Computed values

Task: estimate the r2SCAN with the coupling to phonons result for Zr2Mo2C3 in C2/m (spin-orbit: if heavy).
Answer: Sommerfeld coefficient γ (r2SCAN, SOC-corrected where applicable) 10.26 mJ/(mol K²)

Q: What does AM05 give for GdRh in Pm-3m?
A: The longitudinal wave velocity vl is 3.72 km s⁻¹, the S-wave velocity VS is 1.58 km s⁻¹ and the Debye temperature is 196 K.
In the lab, it shows a Debye temperature of 198 K (CsCl type, polycrystal, calorimetric, heat pulse calorimetry).

Task: estimate the r2SCAN with HSE06 band edges result for In on Sr's site in brownmillerite Sr2In2O5 in Ima2 (in the growth that favours it most).
Answer: defect formation energy with EF halfway between the VBM and CBM 0.60 eV

Q: What does r2SCAN+SOC give for CsLi5Bi2 in P3m1 (remark: doubtful: it includes the strain energy of another functional's geometry)?
A: The E_form is -0.56 eV per atom.

Q: What does r2SCAN+rVV10 give for tetragonal rubidium gold telluride RbAuTe2 in P4/mbm, tetragonal?
A: The magnetization M is 0.00 μB per atom.

Task: estimate the PET-OMAD-S (machine-learned potential) result for rhombohedral In6GaN6Sb in R3m, rhombohedral.
Answer: elastic tensor component C11 160.2 GPa, elastic tensor component C12 81.94 GPa, elastic tensor component C13 47.23 GPa, elastic tensor component C33 115.2 GPa and elastic tensor component C44 -39.73 GPa

Task: estimate the hybrid DFT (HSE06) result for tetragonal Ti-Cu compound Ti3Cu4 in I4/mmm, tetragonal (-0.5% strain applied along the [001] axis).
Answer: average volume per atom 13.9 Å3/atom
In the lab, unstrained Ti3Cu4 (I4/mmm) shows a volume of 13.86 Å³/atom (diffraction).

Q: What does SevenNet-0 (machine-learned potential) give for Pd3PtGe2 in C2/c?
A: The average volume per atom is 16.0 Å3/atom.

Task: estimate the DFT (r2SCAN) result for rhombohedral copper vanadium oxide CuVO3 in R3c, rhombohedral.
Answer: E_form -1.85 eV per atom

Q: What does DFT (r2SCAN) give for hexagonal barium aluminum silicide BaAlSi in P63/mmc, hexagonal?
A: The ρλ product along the least favorable axis is 49.8 ×10⁻¹⁶ Ω m².

Task: estimate the G0W0@r2SCAN result for tetragonal HfSiTe in P4/nmm, tetragonal.
Answer: G0W0/r2SCAN relative band narrowing at EF -5 %, G0W0 occupied bandwidth (r2SCAN starting point) 13.16 eV and Fermi-level renormalisation factor Z from single-shot GW on r²SCAN 0.717

Q: What does r2SCAN+SOC give for electrons in the conduction band of trigonal Ca-Mg-Bi compound CaMg2Bi2 in P-3m1, trigonal (remark: The undoped crystal's own electrons and holes change the coefficient by 10 μV/K or more up to 10¹⁸ per cm³ at 600 K and up to 10¹⁹ at 900 K, and the second set's often at heavier doping and lower temperature too. Those values hang on the gap, and on giving electrons and holes the same relaxation time. r2SCAN usually makes a gap too narrow. HSE06 gives these bands a gap of 0.51 eV)?
A: The thermopower S with 1e+18 carriers/cm³ at 600 K is -525 μV/K, the thermopower S with 1e+19 carriers/cm³ at 600 K is -416 μV/K, the thermopower S with 1e+20 carriers/cm³ at 600 K is -228 μV/K and the thermopower S with 1e+21 carriers/cm³ at 600 K is -76 μV/K.

Q: What does r2SCAN+rVV10 give for the (0001) surface of nevskite (BiSe) in P-3m1?
A: The work function is 4.90 eV.

Task: estimate the r2SCAN+rVV10 with HSE06 band edges result for the tetragonal Zr3Te(110)/cubic MnSe(100) contact (remark: this method failed a lab check: a barrier's change between two metals on one substrate).
Answer: n-type SBH 0.74 eV and p-type SBH 1.45 eV

Task: estimate the DFT (PBEsol) result for trigonal europium cadmium antimonide EuCd2Sb2 in P-3m1, trigonal (remark: doubtful).
Answer: density of states within about 0.2 eV of the Fermi energy 0.513 states/eV per atom

Q: What does hybrid DFT (HSE06) give for Na-site Mg (MgNa) in orthorhombic sodium lanthanum gallium sulfide NaLaGa4S8 in Fddd, orthorhombic?
A: The (1+/0) donor level above the valence band is 3.13 eV and the (1+/0) donor level below the conduction band is 0.10 eV.

Q: What does rev-vdW-DF2 give for trigonal Hf3SnSe3Te5 in P3m1, trigonal (pressurized to 3 GPa)?
A: The average volume per atom is 26.3 Å3/atom.

Task: estimate the DFT (r2SCAN) result for the (101) surface of tetragonal europium rhodium phosphide EuRh2P2 in I4/mmm, tetragonal (P-terminated, with Rh beneath).
Answer: work function 4.62 eV

Task: estimate the r2SCAN+rVV10 result for α-Al(111) deposited on orthorhombic SrCaSn(001) (remark: this method failed a lab check: work of separation).
Answer: work of separation 1.14 J m-2

Q: What does r2SCAN+rVV10 give for Cr(110)/Li-ended LiAlO2(101) (γ-LiAlO2 structure) (remark: this method failed a lab check: a work of adhesion's change between two substrates)?
A: The work of separation is 0.98 J m-2, the adhesion energy Wad (capped at twice the metal's surface energy) is 0.98 J m-2 and the contact angle is 133 °.

Q: What does r2SCAN+rVV10 give for Ge0.19Sb0.17Se0.64 glass (remark: a learned potential made the glass)?
A: The cv (harmonic, 100 K) is 0.207 kJ/(kg K), the cv (harmonic, 150 K) is 0.245 kJ/(kg K), the cv (harmonic, 200 K) is 0.263 kJ/(kg K), the cv (harmonic, 250 K) is 0.273 kJ/(kg K), the cv (harmonic, 300 K) is 0.279 kJ/(kg K) and the cv (harmonic, 400 K) is 0.285 kJ/(kg K).

Task: estimate the r2SCAN+rVV10 result for orthorhombic barium uranium telluride Ba2UTe4 in Pbam, orthorhombic.
Answer: occupied Te 5s band center relative to the valence band maximum -10.23 eV, n(Te 5p) per atom summed over filled states 4.9 and occupied Te 5p band center relative to the valence band maximum -1.89 eV

Task: estimate the r2SCAN+rVV10 result for the (100) surface of sulvanite-type Cu3VTe4 (remark: may be polar).
Answer: surface formation energy 0.66 J m-2

Task: estimate the SevenNet-0 (machine-learned potential) result for trigonal scandium indium nitride ScIn2N3 in P-3m1, trigonal.
Answer: average volume per atom 12.6 Å3/atom